formula, symmetry, observed, theory, result
scheelite-type CaMoO4, I4_1/a, "band gap = 4.76 eV (single crystal, optical absorption edge)", HISS, calculated Eg 5.58 eV
monoclinic Am(CN2)Cl, P2_1/m, -, r2SCAN shifted to the HSE06 gap, calculated E_onset − Eg 0.10 eV; direct optical absorption onset E_onset at 10 μm⁻¹ 2.34 eV; 589 nm absorption coefficient due to k-conserving transitions 0.00 per μm; limiting efficiency of a 0.5-micrometre-thick solar cell based on the direct absorption spectrum 17.2 %